Calculated properties

According to r²SCAN+rVV10, Tl3Sr2PaSe6 (C2/m) has a V/N of 31 A^3/atom.
At the r²SCAN level, triclinic Fe2GeO5 (P-1) shows a V/N of 11 A^3/atom.
According to r²SCAN, monoclinic chromium tin selenide Cr3Sn2Se6 (C2/m) has a V/N of 23 A^3/atom.
At the WC level, hexagonal close-packed Ti shows a V/N of 17 A^3/atom. In experiments on it, the volume is 17.66 Å³/atom (diffraction).
At the r²SCAN level, CePd2Al3 (P6/mmm) shows a V/N of 18 A^3/atom. Measurements on it find a volume of 18.08 Å³/atom (diffraction).
At the r²SCAN level, triclinic AgHg2GaSe2S2 (P1) shows a V/N of 25 A^3/atom.
According to r²SCAN, V3Ru (Immm) has a V/N of 13 A^3/atom.
According to MACE-MPA-0 (machine-learned potential), tetragonal Ca-Ti-Pd compound CaTiPd2 (P4/mmm) has a V/N of 19 A^3/atom.
At the B1WC level, cubic barium palladium telluride BaPdTe (F-43m) shows a V/N of 29 A^3/atom.
According to SevenNet-l3i5 (machine-learned potential), monoclinic lead tantalum oxide Pb2Ta2O7 (C2/m) has a V/N of 19 A^3/atom.
According to r²SCAN+rVV10, monoclinic FrAtCl4 (C2/c) has a V/N of 34 A^3/atom.
At the GGA-PBEsol level, rhombohedral lithium calcium magnesium bromide Li2CaMgBr6 (R3) shows a V/N of 25 A^3/atom.
According to HSE, rhombohedral In7N2P4As (R3m) (-1.5% uniaxial strain along [11-20]) has a V/N of 23 A^3/atom.
According to r²SCAN, orthorhombic sodium indium oxide NaInO (Cmcm) has a V/N of 17 A^3/atom.
According to r²SCAN, monoclinic Ti-Nb compound TiNb4 (C2/m) has a V/N of 18 A^3/atom.
According to GGA-PBEsol, francisite (BiCu3O2(SeO3)2Cl) has a V/N of 15 A^3/atom. Experimentally, it has a volume of 14.73 Å³/atom (diffraction).
According to SevenNet-l3i5 (machine-learned potential), tetragonal hafnium manganese arsenide HfMn4As2 (P42/mnm) has a V/N of 14 A^3/atom.
At the LDA level, trigonal scandium carbide Sc2C (P-3m1) shows a V/N of 17 A^3/atom.
According to r²SCAN+rVV10, AgNi3AuSn (R3m) has a V/N of 15 A^3/atom.
According to r²SCAN-L, orthorhombic Sc-Al-Sn compound ScAlSn (Cmcm) has a V/N of 21 A^3/atom.
According to MS2, tetragonal francium platinum hydride Fr2PtH2 (I4/mmm) has a V/N of 27 A^3/atom.
According to r²SCAN, orthorhombic Ti-Cr-Co compound TiCrCo (Imma) has a V/N of 13 A^3/atom.
According to r²SCAN, orthorhombic ordered YGe0.75Si0.25 (Pmm2) has a V/N of 22 A^3/atom.
According to r²SCAN, Y2HfO5 (Pnma) has a V/N of 14 A^3/atom.
At the HSE level, rhombohedral In5N2PAs2 (R3m) shows a V/N of 22 A^3/atom.
According to GGA-PBEsol, hexagonal Co-Pd compound CoPd5 (P-62m) (spins parallel) has a V/N of 14 A^3/atom.
According to rigid-ion Morse (force field), SiGeO4 (P1) (remark: doubtful) has a V/N of 13 A^3/atom.
At the r²SCAN level, trigonal rubidium thallium chromium oxide RbTlCr2O8 (P-3) shows a V/N of 16 A^3/atom.
At the OFR2 level, Sc2PAs (R-3m) shows a V/N of 19 A^3/atom.
At the PET-MAD-S 1.6 (machine-learned potential) level, orthorhombic Ta-Ti-W compound TaTiW2 (Pmma) (2 + 2 superlattice) shows a V/N of 16 A^3/atom.
According to r²SCAN+rVV10, trigonal rubidium calcium indium bromide RbCaInBr6 (P-31c) has a V/N of 36 A^3/atom.
According to r²SCAN, orthorhombic Ag2ZnGeSe3Te (Ama2) has a V/N of 26 A^3/atom.